DFT results

Compound; Symmetry; Case; measured; Functional; Remark; Result
Sr2ZnAsP; Cmc21; -; -; r²SCAN+rVV10; -; "Pugh ratio (K/G) 1.66; longitudinal wave speed cL 4.55 km s⁻¹; transverse wave speed cT 2.63 km s⁻¹; mean sound velocity vm 2.92 km s⁻¹; Debye temperature (ΘD) 294 K; glass limit of κ_lat 0.62 W/m·K"
Ir2WO6; P321; -; -; B3LYP; -; total magnetic moment per atom 0.0 Bohr magnetons per atom
HgGaSi5As3; P1; -; -; r²SCAN+rVV10; -; theoretical band gap 1.0 eV
KBa3Bi2In2O12; R-3m; -; -; DFT-r2SCAN; -; "calculated density 7.08 g/cm^3; E_compound − E_competing phases 73 meV per atom; cohesive energy 4.37 eV atom⁻¹; electronic density of states at the Fermi level N(EF) 0.15 per eV per atom"
Ni4Sb5Te9; C2/m; no spin; -; r²SCAN+rVV10; -; volume per atom 25 Å³ per atom
perovskite KCoF3; Pm-3m; -; Debye temperature = 435 K (295 K, from elastic constants, VRH average of room-temperature elastic constants of Rousseau et al.); r²SCAN+U; -; "phonon band center 221 cm-1; first-moment Debye temperature 425 K; widest gap in the phonon density of states 0 cm-1; zero-point energy 41.2 meV per atom; specific heat cv at 298 K 0.718 J g⁻¹ K⁻¹"
SrCuNb2O6F; I-4m2; electron transport; -; r²SCAN+SOC; The undoped crystal's own electrons and holes change the coefficient by 10 μV/K or more up to 10¹⁹ per cm³ at 300 K, up to 10²⁰ at 600 K and up to 10²⁰ at 900 K, and the second set's often at heavier doping and lower temperature too. Those values hang on the gap, and on giving electrons and holes the same relaxation time. r2SCAN usually makes a gap too narrow. HSE06 gives these bands a gap of 1.28 eV; "largest ratio of power factor to scattering time at 300 K 11 ×10¹⁰ W/(m K² s); largest ratio of power factor to scattering time at 600 K 21 ×10¹⁰ W/(m K² s); largest ratio of power factor to scattering time at 900 K 29 ×10¹⁰ W/(m K² s)"
Ga3AlNAs3; Amm2; -; -; DFT-HSE06; -; E_form -0.3 eV atom⁻¹
K2Li2BaNiAs2S2; Pmma; -; -; DFT-r2SCAN; -; total magnetic moment per atom 0.0 Bohr magnetons per atom
Cs3InBr6; P42/m; -; -; DFT-HSE06; -; theoretical band gap 3.8 eV
ScHfIrRh; F-43m; Ni on the Rh site (NiRh), 1 of 8 replaced; -; DFT-r2SCAN; -; substitution energy E_sub 1.0 eV
I4/mmm Sr4P2O(001) on F-43m InSb(110); -; -; -; r²SCAN+rVV10; -; "work per unit area to separate the interface into two free surfaces 0.500 J/m²; shortest interatomic distance across the interface 2.73 angstrom; dipole-induced potential shift at the interface -1.38 eV"
Nb2Pt2S4Te3Se; P1; -; -; rev-vdW-DF2; doubtful: it relaxed to a cell whose proportions differ from the given one's by over 8%; "density of states within about 0.4 eV of the Fermi energy 0.525 states/eV per atom; mixing enthalpy with respect to Cm NbPtS2Se2 and Cm NbPtS2Te2 -6.400 meV per atom"
RbBi(SCN)4; P21212; -; -; DFT-r2SCAN; -; "mean Bader effective charge QB of Rb 0.89 e; mean Bader effective charge QB of Bi 1.86 e; mean Bader effective charge QB of C 0.49 e; mean Bader effective charge QB of N -1.44 e; mean Bader effective charge QB of S 0.26 e"
Mg2NiCu3; R-3m; -; -; EAM (force field); -; "Voigt–Reuss–Hill shear modulus 38.73 GPa; Young's modulus (Voigt–Reuss–Hill average) 104.2 GPa; C11 163.2 GPa; C12 84.72 GPa; C13 84.18 GPa; C33 182.9 GPa"
Pb2UTeO8; P21/c; -; -; DFT-r2SCAN; -; static dielectric constant κ 22
K2Pd3Tl; R-3m; -; -; DFT-r2SCAN; -; "principal EFG component Vzz at the K site 0.12 ×10²¹ V/m²; EFG asymmetry parameter η at the K site 0.00; magnitude of CQ(K) 0.182 MHz; highest K NQR frequency 0.091 MHz; principal EFG component Vzz at the Pd site -8.04 ×10²¹ V/m²; EFG asymmetry parameter η at the Pd site 0.73"
ZnInTe; Amm2; -; -; r²SCAN+rVV10; -; E_form -0.3 eV atom⁻¹
GaSb-I; -; H-Si pair (H_i–Si_Sb); -; DFT-HSE06; -; Eb ((Si_Sb-H_i)⁰ from Si_Sb⁻¹ + H_i⁺¹, positive means attraction) 0.86 eV
β-Si3N4; P63/m; Si-P pair (SiN–PSi); -; DFT-HSE06; "P_Si–Si_N(0) can rearrange into a lower defect; P_Si–Si_N can rearrange into a lower defect"; μ_spin(q = 0) 0 μ_B
In4(P2S6)3; P21/c; (101)-oriented surface, 2 S (out of In2P2S6) termination above PS3 (out of InP2S6), InPS3 (out of InP2S6), In2P2S4 (out of In2P2S6) and InP2S6; -; r²SCAN+rVV10; -; mean tensile surface stress (τ11 + τ22)/2 0.0 N/m
Sn(110) on top of LaYO3(001); -; -; -; r²SCAN+rVV10 with HSE06 band edges; this method failed a lab check: a barrier's change between two metals on one substrate; "Schottky barrier height for electrons 3.45 eV; Schottky barrier height for holes 2.91 eV"
α-TiNI; Pmmn; Ce on the Ti site (CeTi), at the chemical potentials of the host's decomposition phases; -; r²SCAN+rVV10 with HSE06 band edges; further charges may be stable; E_form (EF at midgap) 2.17 eV
Cu3GeF8; C222; -; -; DFT-r2SCAN; -; "shortest Ge–F bond length 1.79 angstrom; shortest Cu–F bond length 1.94 angstrom"